DFT results

Experiment gives YAlO3 (Pnma) a bulk modulus of 204 GPa (room-temperature measured value quoted from Poirier). According to a learned potential, Reuss's bound at 300 K, on a structure that the potential relaxed and DFT didn't, YAlO3 [Pnma] has a MLIP-predicted bulk modulus (Reuss average) at 300 K of 206.2 GPa.